1. BaRu2Ge2 (No. 139): r²SCAN volume 21.3 Å³ per atom
2. CaIr2SiGe (No. 107), biaxial ε∥ = +2%, (100) plane: LAK volume 18.1 Å³ per atom
3. BiMgMn2O6 (No. 146): r2SCAN+U volume 10.9 Å³ per atom
4. Ge4SPoTe2 (Fmm2), +0.8% biaxial strain in the (001) plane: PET-MAD-S 1.6 (machine-learned potential) volume 27.5 Å³ per atom
5. RbScCl3 (No. 194): r2SCAN+rVV10 volume 26.2 Å³ per atom
6. rocksalt europium selenide (No. 225): BEEF-vdW volume 30.1 Å³ per atom [measured: volume = 29.66 Å³/atom (diffraction)]
7. Cr2FeZnN (No. 123): r²SCAN volume 11.8 Å³ per atom
8. YAlF6 (No. 225), biaxial ε∥ = +1.5%, (001) plane: HSE06 volume 16.2 Å³ per atom
9. URuSb2 (No. 129): BEEF-vdW (remark: doubtful) volume 22.8 Å³ per atom
10. RhPb (P6/mmm): PBEsol volume 20.6 Å³ per atom [measured: volume = 20.61 Å³/atom (diffraction)]
11. CoCuSn (No. 107), under an applied pressure of 8 GPa: SevenNet-l3i5 (machine-learned potential) volume 13.6 Å³ per atom
12. AuBiAs (No. 156): rMS-RPBEl volume 23.5 Å³ per atom